formula & symmetry & case & functional & remark & result & experiment \\
\hline
Zr2CoAs & P21/m, no. 11 & - & DFT-r2SCAN & - & formation energy per atom -0.82 eV per atom & - \\
Ba2NbMoO6 & Fm-3m, no. 225 & pressure: 10 GPa & PET-OMat-S (machine-learned potential) & not the ground state & cell volume per atom 13.6 A^3/atom & - \\
TbBi & Fm-3m, no. 225 & - & r2SCAN+rVV10 & - & n(Tb 5d) per atom summed over filled states 2.0; n(Bi 6s) per atom summed over filled states 1.6; Bi 6s-band center vs. EF (occupied states) -10.83 eV; n(Bi 6p) per atom summed over filled states 3.8; Bi 6p-band center vs. EF (occupied states) -2.31 eV & - \\
Cu2SiO3 & Cmc21, no. 36 & - & Boltzmann equation in r2SCAN & - & Wigner coherence term as a fraction of the total lattice thermal conductivity at 300 K (r2SCAN, Boltzmann transport) 9.52 %; anisotropy factor κ_lat(max)/κ_lat(min) at T = 300 K from the BTE with the r2SCAN meta-GGA 1.67; lattice thermal conductivity along the least conductive direction at 300 K (r2SCAN) 2.83 W/m-K; average phonon linewidth-to-frequency ratio at 300 K from the Boltzmann transport equation with r2SCAN 2.76 %; isotropic average of the lattice thermal conductivity tensor at 300 K (Boltzmann transport, r2SCAN meta-GGA) 3.72 W/m-K & - \\
MgScAlO4 & Imma, no. 74 & - & DFT-r2SCAN & - & conduction-band effective mass 1.10 m_e & - \\
Na3AgO2 & Ibam, no. 72 & Ag interstitial (Ag_i) & r2SCAN with HSE06 band edges & further charges may be stable & number of unpaired electrons in the +1 charge state 0.00; number of unpaired electrons in the 0 charge state 1 & - \\
MgO & Pm-3m, no. 221 & - & DFT-r2SCAN & - & cell volume per atom 9.0 A^3/atom & MgO (Fm-3m): volume = 9.35 Å³/atom (300 K, diffraction) \\
hexagonal CsMgCl3 (10-10) surface & P63/mmc, no. 194 & - & DFT-r2SCAN & - & surface formation energy 0.13 J/m^2 & - \\